Computed values

NiWB (#62), gap: HSE06, wavelength: 365, period: 100, width: 30, height: 150 by an index that was given by hand (remark: with an index that was given by hand) → WGP extinction ratio at 365 nm 40.7 dB, wire-grid transmission for the passed polarisation at 365 nm 63 %, thin-film refractive index (n) at λ = 365 nm 3.35, imaginary part of the film's refractive index at 365 nm 2.69
SiBiP (#156) by r²SCAN+rVV10 → N(E_F) with SOC 0.17 per eV per atom
CO2 (P42/mnm) by r²SCAN+D3(BJ) → lowest Γ-point phonon frequency excluding acoustic modes (imaginary reported as negative) 102.5 cm⁻¹
Ga2Ir2Th3 (#71) by DFT (r2SCAN) → volumetric mass density 12.48 g/cm3, cohesion energy 6.27 eV atom⁻¹, total DOS at the Fermi energy 0.679 per eV per atom
Fd-3m CoAl2O4(100) on Cmc21 SrBi2Ta2O9(100) by r²SCAN+rVV10 → work of separation W_sep 3.63 J/m^2, smallest cross-interface atomic separation 1.89 Å, interface dipole Δ 1.09 eV
Ag6Mo10O33 (P-1), Mo vacancy, site 2i at 0.18 -0.0 0.68 by r²SCAN with HSE06 band edges (remark: further charges may be stable) → E_ZPL (hole capture, initial charge -3) 2.13 eV, classical barrier for nonradiative hole capture in charge state -3 0.20 eV
BeTe (F-43m) by G0W0 with the Wannier-Mott model (from r²SCAN) (remark: with the binding by the Wannier-Mott model) → lowest direct excitonic transition energy from G₀W₀ and the Bethe–Salpeter equation 5.01 eV
HgSb2 (#63) by r²SCAN+rVV10 → mean atoms-in-molecules (AIM) basin volume for Hg 27.8 Å3, mean atoms-in-molecules (AIM) basin volume for Sb 28.9 Å3
Pt2PdCa2 (#15) by DFT (r2SCAN) → calculated band gap 0.0 eV
GeAsTeSe glass (atomic ratio Ge:As:Te:Se = 36:16:31:17) by r²SCAN+rVV10 (remark: a learned potential made the glass; its conductivities tend to be high) → κ_min (Cahill-Pohl, 300 K) 0.31 W m-1 K-1, Cahill-Pohl minimum thermal conductivity at high temperature 0.31 W m-1 K-1, v_L 2.55 km s⁻¹, transverse sound velocity v_t 1.42 km s⁻¹
CdF2 (#62) by SevenNet-l3i5+D3(BJ) (machine-learned potential) → V/N 12 Å3/atom [observed: CdF2 (Fm-3m): volume = 13.03 Å³/atom (diffraction)]
Ta2NiP (Amm2) by DFT (r2SCAN) → ε_1 at 633 nm 7.8, imaginary part of the dielectric function at 633 nm 26
SnAu2Sc3 (#65) by DFT (r2SCAN) → bare intraband plasma frequency ħω_p 3.90 eV, minimum Drude plasma frequency over polarization directions 3.72 eV, first (lowest) plasmon energy 12.93 eV, α_s (opaque sample) 47 %, visible light transmittance of a 10 nm film 33 %, width of the hyperbolic frequency range 0.00 eV
K2NaInAs2 (Ibam) by r²SCAN+SOC (remark: The undoped crystal's own electrons and holes change the coefficient by 10 μV/K or more up to 10¹⁸ per cm³ at 900 K, and the second set's often at heavier doping and lower temperature too. Those values hang on the gap, and on giving electrons and holes the same relaxation time. r2SCAN usually makes a gap too narrow. HSE06 gives these bands a gap of 1.37 eV) → intrinsic S at 900 K -591 uV/K
BaSnSi3O9 (P-6c2), P on Si's site, in the growth that favours it most by r²SCAN with HSE06 band edges → defect formation energy at the valence band maximum (q = +1) -2.79 eV, defect formation energy at the valence band maximum (q = -1) 7.28 eV
BiCa2Sb (#160) by hybrid DFT (HSE06) → calculated band gap 0.0 eV